DFT results

formula	symmetry	system	theory	result	experimental value
trigonal Br1 Ga2 Li1 S2	P3m1, #156	-	r²SCAN	density ρ 3.59 g/cm³; decomposition energy (negative if stable) 85 meV atom⁻¹; atomization energy per atom 3.43 eV per atom	-
trigonal Al1 Ga1 S2	P3m1, #156	temperature: 300, bands: hse06, carriers: holes, doping: 19	strained cells' levels (r²SCAN, without spin-orbit coupling)	valence-band deformation potential 3.7 eV	-
orthorhombic Br1 O2 Pa1	Cmcm, #63	-	r²SCAN	density ρ 6.43 g/cm³; decomposition energy (negative if stable) -57 meV atom⁻¹; atomization energy per atom 6.61 eV per atom	-
monoclinic Br8 Lu2 Sn1	C2/m, #12	-	optB86b-vdW	formation enthalpy -1.5 eV per atom	-
monoclinic Rh3 Te4	C2/m, #12	element: Te	r²SCAN+rVV10, harmonic	minimum optical phonon frequency at q = 0 (r2SCAN, imaginary given as negative) 62 1/cm; r2SCAN maximum zone-center phonon frequency without the nonanalytic correction 254 1/cm; lowest cell-doubling phonon frequency (r2SCAN, negative if imaginary) 38 1/cm; phonon ω_min (r2SCAN, negative if imaginary, else 0) 0 1/cm; highest phonon frequency calculated with r2SCAN 258 1/cm; avg. phonon freq. (DFT, r2SCAN) 155 1/cm	-
trigonal La1 Sc1 Te3	P3m1, #156	nanosheet, 3L	PET-MAD-S 1.6+D3(BJ) (machine-learned potential)	energy of cleavage 0.3 J m-2	-
cubic Cs1 I3 In1	Pm-3m, #221	-	r²SCAN+rVV10	formation enthalpy -1.1 eV per atom	-
hexagonal Co6 Ge6 Ti1	P6/mmm, #191	-	GGA-PBE	max. atomic spin moment m_s 0.000 μB	-
PbInF7	P21	(001) surface	band alignment in G0W0 (on r²SCAN's bands)	surface G0W0 ionization potential 13.47 eV; surface one-shot GW electron affinity at the most stable facet 7.87 eV	-
MgPt	P4/mmm	-	r²SCAN, harmonic	minimum optical phonon frequency at q = 0 (r2SCAN, imaginary given as negative) 240 1/cm; r2SCAN maximum zone-center phonon frequency without the nonanalytic correction 270 1/cm; lowest cell-doubling phonon frequency (r2SCAN, negative if imaginary) 53 1/cm; phonon ω_min (r2SCAN, negative if imaginary, else 0) 0 1/cm; highest phonon frequency calculated with r2SCAN 369 1/cm; avg. phonon freq. (DFT, r2SCAN) 188 1/cm	-
γ-TiAl	-	-	GGA-PBEsol	formation enthalpy -0.4 eV per atom	formation enthalpy -72.7 kJ/mol
hexagonal Eu2 F3 H1	P-62m, #189	-	r²SCAN+U, with Eu²⁺ and U = 5 eV	r2SCAN+U bandgap with 4f electrons treated as valence 2.58 eV	-
tetragonal Mg1 O2 Zn1	P-4m2, #115	+1.6% (100) biaxial strain	GGA-PBE	effective mass of electrons 0.26 m_e	-
rhombohedral B1 Eu1 O3	R3m, #160	-	r²SCAN+rVV10	density ρ 6.25 g/cm³; decomposition energy (negative if stable) 148 meV atom⁻¹; atomization energy per atom 6.39 eV per atom	-
Rb3Au3P2	R-3m	-	GGA-PBE	density ρ 6.10 g/cm³; decomposition energy (negative if stable) -119 meV atom⁻¹; atomization energy per atom 2.81 eV per atom	-
trigonal Al3 Bi1 O6	P-3, #147	-	r²SCAN+rVV10	density ρ 5.65 g/cm³; decomposition energy (negative if stable) 74 meV atom⁻¹; atomization energy per atom 5.89 eV per atom	-